Calculated properties

1. CoF₂ (P4₂/mnm): PBE0 isotropic shear modulus 30.7 GPa, isotropic Young's modulus 84.2 GPa, isotropic Poisson's ratio 0.371, elastic constant C11 117 GPa, elastic constant C12 107 GPa, elastic constant C13 86.9 GPa [measured: shear modulus = 37.71 GPa (rutile, 298 K, Hill average from single-crystal elastic constants, ultrasonic pulse), Poisson's ratio = 0.347 (rutile, 298 K, Hill average from single-crystal elastic constants, ultrasonic pulse)]
2. L12 AlNi₃: optB86b-vdW isotropic shear modulus 90.7 GPa, isotropic Young's modulus 235 GPa, isotropic Poisson's ratio 0.296, elastic constant C11 259 GPa, elastic constant C12 159 GPa, elastic constant C13 159 GPa [measured: shear modulus = 77.8 GPa (L1_2), Young's modulus = 200 GPa, Poisson's ratio = 0.305 (polycrystal, 298 K), C11 = 230 GPa, C12 = 148 GPa (γ')]
3. Ga₅Y₃O₁₂ (Ia3̄d): rVV10 isotropic shear modulus 79.8 GPa, isotropic Young's modulus 205 GPa, isotropic Poisson's ratio 0.282, elastic constant C11 255 GPa, elastic constant C12 107 GPa, elastic constant C13 107 GPa [measured: shear modulus = 92 GPa (garnet, single crystal, average from measured elastic constants, Brillouin scattering), Young's modulus = 235 GPa (garnet, single crystal, average from measured elastic constants, Brillouin scattering), Poisson's ratio = 0.28 (garnet, single crystal, average from measured elastic constants, Brillouin scattering), C11 = 290 GPa (garnet), C12 = 117.3 GPa (garnet, single crystal, 300 K)]
4. hcp Re (P63/mmc): vdW-DF-cx isotropic shear modulus 184 GPa, isotropic Young's modulus 478 GPa, isotropic Poisson's ratio 0.296, elastic constant C11 649 GPa, elastic constant C12 288 GPa, elastic constant C13 231 GPa [measured: shear modulus = 181 GPa (polycrystal, 298 K), Young's modulus = 469 GPa (hcp), Poisson's ratio = 0.26 (hexagonal, polycrystal, derived from measured elastic moduli), C11 = 613 GPa (hcp, single crystal), C12 = 270 GPa (single crystal, 300 K), C13 = 206 GPa (single crystal, 300 K)]
5. half-Heusler CoHfSb: OFR2 isotropic shear modulus 90.0 GPa, isotropic Young's modulus 227 GPa, isotropic Poisson's ratio 0.260, elastic constant C11 302 GPa, elastic constant C12 84.6 GPa, elastic constant C13 84.6 GPa [measured: Young's modulus = 192 GPa (half-Heusler, polycrystal, PEM)]
6. L12 Ni₃Si: vdW-DF-cx isotropic shear modulus 113 GPa, isotropic Young's modulus 290 GPa, isotropic Poisson's ratio 0.289, elastic constant C11 335 GPa, elastic constant C12 177 GPa, elastic constant C13 177 GPa [measured: Young's modulus = 139.3 GPa]
7. B1 RbI: LAK isotropic shear modulus 6.18 GPa, isotropic Young's modulus 16.1 GPa, isotropic Poisson's ratio 0.303, elastic constant C11 34.3 GPa, elastic constant C12 3.3 GPa, elastic constant C13 3.3 GPa [measured: shear modulus = 5.03 GPa, Young's modulus = 13.04 GPa (NaCl structure, polycrystal, 298 K, Voigt-Reuss-Hill average of single-crystal constants, from single-crystal elastic constants), Poisson's ratio = 0.298 (rock salt, 300 K, Hill average of measured single-crystal constants, ultrasonic pulse), C11 = 25.85 GPa (rock salt, single crystal), C12 = 3.4 GPa]
8. spodumene (AlLiSi₂O₆): DFT-HSE06 isotropic shear modulus 82.7 GPa, isotropic Young's modulus 208 GPa, isotropic Poisson's ratio 0.259, elastic constant C11 224 GPa, elastic constant C12 94.7 GPa, elastic constant C13 106 GPa [measured: shear modulus = 72 GPa (spodumene, single crystal, 298 K, isotropic average), Poisson's ratio = 0.26 (spodumene, isotropic Voigt-Reuss-Hill average from single-crystal elastic constants); AlLiSi2O6 (keatite type, P41212): Young's modulus = 118 GPa (ceramic)]
9. CeOs4P12 (Im-3): RPBE isotropic shear modulus 117 GPa, isotropic Young's modulus 285 GPa, isotropic Poisson's ratio 0.218, elastic constant C11 329 GPa, elastic constant C12 88.3 GPa, elastic constant C13 88.3 GPa
10. akimotoite (MgSiO₃): BEEF-vdW isotropic shear modulus 119 GPa, isotropic Young's modulus 296 GPa, isotropic Poisson's ratio 0.238, elastic constant C11 421 GPa, elastic constant C12 133 GPa, elastic constant C13 68.8 GPa [measured: shear modulus = 130 GPa (Brillouin scattering), Poisson's ratio = 0.24 (akimotoite), C11 = 457 GPa (single crystal, Brillouin spectroscopy at room conditions), C12 = 168 GPa (ilmenite structure, 298 K), C13 = 70 GPa (ilmenite, single crystal); MgSiO3 (phase not stated): Young's modulus = 90 GPa (ceramic)]
11. CeRu4Sb12 (Im-3): DFT-r2SCAN isotropic shear modulus 59.1 GPa, isotropic Young's modulus 149 GPa, isotropic Poisson's ratio 0.259, elastic constant C11 210 GPa, elastic constant C12 50.0 GPa, elastic constant C13 50.0 GPa [measured: C11 = 155 GPa (filled skutterudite, single crystal, 4.2 K, ultrasonic phase comparison)]
12. scheelite GdLiF₄: rVV10 isotropic shear modulus 29.9 GPa, isotropic Young's modulus 80.0 GPa, isotropic Poisson's ratio 0.336, elastic constant C11 112 GPa, elastic constant C12 56.4 GPa, elastic constant C13 63.4 GPa
13. scheelite-type ZrGeO₄: HSE06+D3 isotropic shear modulus 104 GPa, isotropic Young's modulus 273 GPa, isotropic Poisson's ratio 0.312, elastic constant C11 445 GPa, elastic constant C12 187 GPa, elastic constant C13 147 GPa
14. pyrochlore Y2Ti2O7 (Fd-3m): r2SCAN+rVV10 isotropic shear modulus 112 GPa, isotropic Young's modulus 286 GPa, isotropic Poisson's ratio 0.270, elastic constant C11 367 GPa, elastic constant C12 128 GPa, elastic constant C13 128 GPa [measured: C11 = 329.5 GPa (single crystal, resonant ultrasound spectroscopy)]
15. skutterudite CoAs3 (Im-3): r2SCANh isotropic shear modulus 103 GPa, isotropic Young's modulus 243 GPa, isotropic Poisson's ratio 0.181, elastic constant C11 282 GPa, elastic constant C12 49.2 GPa, elastic constant C13 49.2 GPa
16. rock-salt LiI: optB86b-vdW isotropic shear modulus 14.9 GPa, isotropic Young's modulus 36.5 GPa, isotropic Poisson's ratio 0.224, elastic constant C11 40.7 GPa, elastic constant C12 12.7 GPa, elastic constant C13 12.7 GPa [measured: shear modulus = 10.89 GPa (NaCl structure, polycrystal, 298 K, Voigt-Reuss-Hill average of single-crystal constants, from single-crystal elastic constants), Young's modulus = 27.45 GPa (NaCl structure, polycrystal, 298 K, Voigt-Reuss-Hill average of single-crystal constants, from single-crystal elastic constants), Poisson's ratio = 0.261 (rock salt, single crystal, 295 K, Hill average of single-crystal constants, ultrasonic pulse), C11 = 28.5 GPa (300 K), C12 = 14 GPa (rock salt, single crystal)]
17. C15 Cr₂Nb: AM05 isotropic shear modulus 68.6 GPa, isotropic Young's modulus 188 GPa, isotropic Poisson's ratio 0.373, elastic constant C11 329 GPa, elastic constant C12 206 GPa, elastic constant C13 206 GPa [measured: shear modulus = 79.6 GPa (experiment quoted from Chu et al. 1995), Young's modulus = 214.1 GPa (experiment quoted from Chu et al. 1995), Poisson's ratio = 0.34 (experiment quoted from Chu et al. 1995)]
18. CrPdO₂ delafossite: vdW-DF3-opt2 isotropic shear modulus 63.6 GPa, isotropic Young's modulus 170 GPa, isotropic Poisson's ratio 0.340, elastic constant C11 219 GPa, elastic constant C12 102 GPa, elastic constant C13 147 GPa
19. LaNiO2 (P4/mmm): PBE+U isotropic shear modulus 54.5 GPa, isotropic Young's modulus 144 GPa, isotropic Poisson's ratio 0.321, elastic constant C11 278 GPa, elastic constant C12 121 GPa, elastic constant C13 48.9 GPa
20. L12 ScAl3 (Pm-3m): DFT-r2SCAN isotropic shear modulus 79.5 GPa, isotropic Poisson's ratio 0.171, elastic constant C44 80.6 GPa, elastic constant C66 80.6 GPa [measured: shear modulus = 68 GPa (L1_2, 298 K), Poisson's ratio = 0.22 (L1_2, 298 K)]
21. rock-salt KBr: r2SCANh isotropic shear modulus 8.68 GPa, isotropic Young's modulus 22.0 GPa, isotropic Poisson's ratio 0.268, elastic constant C11 38.4 GPa, elastic constant C12 4.6 GPa, elastic constant C13 4.6 GPa [measured: shear modulus = 7.85 GPa, Young's modulus = 27 GPa, Poisson's ratio = 0.3 (rocksalt), C11 = 34.68 GPa (cubic, single crystal, 298 K), C12 = 5.8 GPa (NaCl type, single crystal, 298 K, adiabatic)]
22. AlB2-type MgB₂ (P6/mmm): HSEsol isotropic shear modulus 129 GPa, isotropic Young's modulus 304 GPa, isotropic Poisson's ratio 0.176, elastic constant C11 446 GPa, elastic constant C12 65.4 GPa, elastic constant C13 33.8 GPa [measured: shear modulus = 115.6 GPa (polycrystal, 295 K, resonant ultrasound spectroscopy), Young's modulus = 385 GPa (single crystal, 60 mN load, inclusion grains in sintered sample, nanoindentation), Poisson's ratio = 0.183 (ceramic, resonant ultrasound spectroscopy)]
23. monoclinic WZnO₄: vdW-DF2 isotropic shear modulus 37.1 GPa, isotropic Young's modulus 101 GPa, isotropic Poisson's ratio 0.362, elastic constant C11 194 GPa, elastic constant C12 76.2 GPa, elastic constant C13 97.5 GPa
24. Mg7Si4O14(OH)2 (C2): SCAN isotropic shear modulus 98.6 GPa, isotropic Young's modulus 243 GPa, isotropic Poisson's ratio 0.230
25. scheelite-type PbWO4 (I41/a): PBE+D3 (remark: D3 may have made this false) isotropic shear modulus 25.1 GPa, isotropic Young's modulus 66.4 GPa, isotropic Poisson's ratio 0.324, elastic constant C11 100 GPa, elastic constant C12 58.1 GPa, elastic constant C13 43.2 GPa
26. α-Cr₂O₃: rev-vdW-DF2 isotropic shear modulus 98.7 GPa, isotropic Young's modulus 257 GPa, isotropic Poisson's ratio 0.300, elastic constant C11 309 GPa, elastic constant C12 134 GPa, elastic constant C13 179 GPa [measured: shear modulus = 129 GPa, Young's modulus = 276 GPa (probably elevated), Poisson's ratio = 0.276 (α-Al2O3 type (trigonal), single crystal, 293 K, Hill average, ultrasonic pulse), C11 = 374 GPa (single crystal), C12 = 148 GPa (eskolaite, 298 K), C13 = 175 GPa (single crystal)]
27. rock-salt CaTe (Fm3̄m): vdW-DF2 isotropic shear modulus 23.5 GPa, isotropic Young's modulus 57.6 GPa, isotropic Poisson's ratio 0.227, elastic constant C11 76.3 GPa, elastic constant C12 14.7 GPa, elastic constant C13 14.7 GPa
28. BaSO4 (Pnma): r2SCAN+D3 isotropic shear modulus 21.9 GPa, isotropic Young's modulus 58.7 GPa, isotropic Poisson's ratio 0.341, elastic constant C11 102 GPa, elastic constant C12 55.7 GPa, elastic constant C13 35.7 GPa [measured: shear modulus = 22.8 GPa (295 K, Voigt-Reuss-Hill average of measured elastic constants), Young's modulus = 57.8 GPa (barite, polycrystal, natural massive barite), Poisson's ratio = 0.31 (barite, isotropic polycrystal average)]
29. rhombohedral Bi2Se3 (R-3m): r2SCANh isotropic shear modulus 14.3 GPa, isotropic Young's modulus 36.1 GPa, isotropic Poisson's ratio 0.263, elastic constant C11 79.2 GPa, elastic constant C12 22.8 GPa, elastic constant C13 12.1 GPa [measured: Bi2Se3 (R-3m): Young's modulus = 58.6 GPa (thin film on sapphire, approximate value)]
30. Cu₂CeSi₂ (I4/mmm): DFT (LDA) isotropic shear modulus 82.0 GPa, isotropic Young's modulus 205 GPa, isotropic Poisson's ratio 0.252, elastic constant C11 244 GPa, elastic constant C12 64.9 GPa, elastic constant C13 101 GPa
31. cubanite (CuFe2S3) (Pnma): DFT-PBEsol (remark: it relaxed far from the starting structure) isotropic shear modulus 30.0 GPa, isotropic Young's modulus 78.0 GPa, isotropic Poisson's ratio 0.300, elastic constant C11 138 GPa, elastic constant C12 25.2 GPa, elastic constant C13 43.6 GPa
32. MgAl2O4 spinel (Fd-3m): DFT (LDA) isotropic shear modulus 104 GPa, isotropic Young's modulus 265 GPa, isotropic Poisson's ratio 0.282, elastic constant C11 283 GPa, elastic constant C12 162 GPa, elastic constant C13 162 GPa [measured: shear modulus = 107 GPa (cubic, polycrystal, 293 K), Young's modulus = 238 GPa (spinel, ceramic, 298 K), Poisson's ratio = 0.26 (spinel, polycrystal, 293 K), C11 = 282 GPa (single crystal), C12 = 155.4 GPa (spinel, 293 K)]